As measured, MnTe (F-43m) has a Néel temperature of 60 K (zincblende, approximate, thick layer). As measured, MnTe (phase not stated) has a Curie-Weiss temperature of -690 K (hexagonal layered magnetic-ion lattice). With r²SCAN, we obtain for cubic MnTe (manganese telluride) (No. 216) a T$_N$ of 72 K, a magnetic transition temperature (MFA) of 185 K, a Θ$_{CW}$ of -523 K, a magnon bandwidth W of 28 meV and a spin-wave velocity v$_{sw}$ (maximum) of 13 km s⁻¹.

With r2SCAN + SOC, we obtain for pyrite-type platinum diantimonide (remark: The undoped crystal's own electrons and holes change the coefficient by 10 μV/K or more up to 10¹⁹ per cm³ at 300 K, up to 10²⁰ at 600 K and up to 10²⁰ at 900 K, and the second set's often at heavier doping and lower temperature too. Those values hang on the gap, and on giving electrons and holes the same relaxation time. HSE06 gives these bands a gap of 0.11 eV) an intrinsic carrier conc. (T = 300 K) of 9e+18 cm⁻³, an intrinsic carrier conc. (T = 600 K) of 4.8e+19 cm⁻³ and an intrinsic carrier conc. (T = 900 K) of 1.2e+20 cm⁻³.

With r²SCAN, we obtain for orthorhombic RhLa$_5$Si$_2$ (No. 62) a nearest-neighbour bond length d(La–Rh) of 2.73 Å and a nearest-neighbour bond length d(La–Si) of 3.15 Å.

With HSE06, we obtain for the (001) surface plane of monoclinic Nb$_3$LaO$_9$ (No. 11) (terminated by 2 O over La, from the bulk band edges) a VBM depth below vacuum of 7.30 eV.

In experiments on Co2O3 (hexagonal), the density is 5.18 g/cm³. With r2SCAN+U, we obtain for orthorhombic Co$_2$O$_3$ (cobalt(III) oxide) (No. 61) a G-modulus of 178 GPa, a modulus of elasticity of 440 GPa, a transverse contraction ratio of 0.24, a mass per unit volume of 6.60 g/cm3, a bulk modulus of 279 GPa and a universal anisotropy of 0.14.

As measured, Ca(OH)2 (P-3m1) has a highest zone-centre phonon of 3645 cm⁻¹ (brucite type, powder, infrared spectroscopy). With MS2, we obtain for portlandite (calcium hydroxide) (remark: without LO-TO splitting) a top zone-centre optical mode of 3739 cm⁻¹.

With r2SCAN+rVV10, we obtain for tetragonal Hg$_2$SiSe$_4$ (No. 88) a mass per unit volume of 5.81 g/cm3, an energy relative to the most stable decomposition products of 84 meV atom⁻¹ and an E$_{coh}$ of 2.73 eV per atom.

Calculations on Cr3W6Ta2 (C2/m) with PET-OMat-S (machine-learned potential) yield a volume of 15.4 Å3/atom.

Calculations on tetragonal In$_3$ZnBa$_4$ (No. 123) with r²SCAN yield a bulk elastic modulus of 24 GPa.

With r2SCAN+rVV10, we obtain for trigonal PuAgLiBr$_6$ (No. 163) a magnetization M of 0.44 Bohr magnetons per atom.

Calculations on triclinic C$_{21}$H$_{14}$BrFO$_2$S (No. 2) with r²SCAN yield a r2SCAN band gap without spin-orbit coupling of 2.66 eV.

With r²SCAN, we obtain for an Al$_3$Sb electrode on a-ZrO$_2$ (remark: a learned potential made the glass; this method failed a lab check: effective work function on HfO₂) an effective work function of the metal on the dielectric of 3.65 eV.

With r2SCAN+U, we obtain for SrCuV2O7 (Pnma) a site-resolved magnetic moment (Cu) of 0.72 μ_B.

Calculations on triclinic Sc$_2$LiI$_6$ (No. 2) with r2SCAN+rVV10 yield an effective mass of holes at 7° to the b-axis of 4.9 m_e and an effective hole mass along a direction 10° from the a axis of 42 m_e.

Calculations on trigonal PtCo$_2$CuTe$_6$ (No. 162) with r²SCAN yield a magnetization M of 0.00 Bohr magnetons per atom.

Calculations on a sheet of ZrSnS2Se2 (Cm) (2 layers) with rev-vdW-DF2 yield a calculated E$_g$ of 0.00 eV.

With r2SCAN + SOC, we obtain for electrons in cubic ZrMg$_6$O$_8$ (No. 225) a max. power factor/τ (Seebeck magnitude ≥ 100 μV/K, T = 300 K) of 2.5 ×10¹⁰ W/(m K² s).

Calculations on GaHfN (R-3m) with r²SCAN yield a mass per unit volume of 9.33 g/cm3, an energy relative to the most stable decomposition products of 174 meV atom⁻¹, an E$_{coh}$ of 5.77 eV per atom and a density of states at the Fermi level of 0.25 per eV per atom.

With r²SCAN, we obtain for cubic MgSi$_{23}$ (No. 223) (T = 600 K) a cubic anharmonic force as a percentage of the harmonic force at classical thermal displacements of 24, a percentage contribution of four-phonon processes to the scattering of heat-carrying phonons of 21 and a tunnelling contribution as a percentage of thermal conductivity of 13.

Calculations on monoclinic VAlY$_2$O$_6$ (No. 14) with r2SCAN+U yield a F$_{vib}$(50 K) of 70 meV atom⁻¹, a F$_{vib}$(100 K) of 69 meV atom⁻¹, a F$_{vib}$(200 K) of 62 meV atom⁻¹, a F$_{vib}$(298 K) of 49 meV atom⁻¹, a F$_{vib}$(600 K) of -29 meV atom⁻¹ and a F$_{vib}$(1000 K) of -186 meV atom⁻¹.

With r2SCAN+U, we obtain for rhombohedral NiMn$_2$V$_3$As$_6$O$_{24}$ (No. 146) a volume of 13.2 Å3/atom.

Calculations on the (210) surface of HfRe (Pm-3m) with PBEsol yield a surface energy γ of 3.04 J/m2.

With rVV10, we obtain for monoclinic Sb$_2$SSe$_2$ (No. 12) a volume of 27.1 Å3/atom.

With r2SCAN with HSE06 band edges, we obtain for Gd at the Cu position in tetragonal AlCu$_2$BS$_4$ (No. 82) (growth environment most conducive to this defect, lattice site 2c (0, 0.5, 0.25)) an E$_{form}$ at the VBM (q = +1) of 2.87 eV, an E$_{form}$ at the VBM (q = 0) of 5.09 eV, an E$_{form}$ at the VBM (q = -1) of 7.90 eV and an E$_{form}$ at the VBM (q = -2) of 10.74 eV.

Calculations on orthorhombic RuSbAs (No. 31) with r2SCAN + SOC (remark: The undoped crystal's own electrons and holes change the coefficient by 10 μV/K or more up to 10¹⁹ per cm³ at 600 K and up to 10²⁰ at 900 K, and the second set's often at heavier doping and lower temperature too. Those values hang on the gap, and on giving electrons and holes the same relaxation time. r2SCAN usually makes a gap too narrow. HSE06 gives these bands a gap of 0.72 eV) yield an undoped conductivity σ along lattice vector c divided by scattering time τ at 300 K of 0.0013 ×10¹⁸ per Ω m s, an undoped conductivity σ along lattice vector c divided by scattering time τ at 600 K of 0.19 ×10¹⁸ per Ω m s and an undoped conductivity σ along lattice vector c divided by scattering time τ at 900 K of 1.4 ×10¹⁸ per Ω m s.

With r²SCAN, we obtain for tetragonal CuNi$_2$Co (No. 123) a G-modulus of 83 GPa and a modulus of elasticity of 217 GPa.

Calculations on C2H8ZnN2O4Te2 (P21/c) (at 8 GPa) with LDA (remark: doubtful) yield an effective mass of electrons of 0.95 m_e.

With r2SCAN+rVV10, we obtain for monoclinic PbBa$_2$SbAs (No. 11) a nearest-neighbour bond length d(Pb–As) of 2.84 Å, a nearest-neighbour bond length d(Pb–Sb) of 2.98 Å and a nearest-neighbour bond length d(Ba–As) of 3.12 Å.

Calculations on CaAg2In (Fm-3m) (on the lattice of YAg2In) with HSE06 yield an electronic DOS in a window of about ±0.2 eV centered on the Fermi energy of 0.363 states/eV per atom.

Calculations on orthorhombic GaZn$_2$CuSr (No. 44) with r²SCAN yield a Sr 4d contribution to N(E$_F$) in states per eV per Sr atom of 0.81, a Cu 3d contribution to N(E$_F$) in states per eV per Cu atom of 0.097, a Zn 3d contribution to N(E$_F$) in states per eV per Zn atom of 0.010, a Ga 4s contribution to N(E$_F$) in states per eV per Ga atom of 0.045 and a Ga 4p contribution to N(E$_F$) in states per eV per Ga atom of 0.60.

Calculations on Dy at the La position in triclinic Mo$_4$La$_3$O$_{16}$F (No. 2) (2i site at (0.22, 0.72, 0.38), under the growth conditions most favorable for the defect) with r2SCAN with HSE06 band edges yield a formation energy with the Fermi level at midgap of 0.35 eV.

Calculations on trigonal Cu$_3$YP$_2$ (No. 164) with PET-OMAD-S (machine-learned potential) yield a wavenumber of the lowest-lying optical phonon at the Brillouin zone centre (negative if imaginary) of 98.44 cm⁻¹.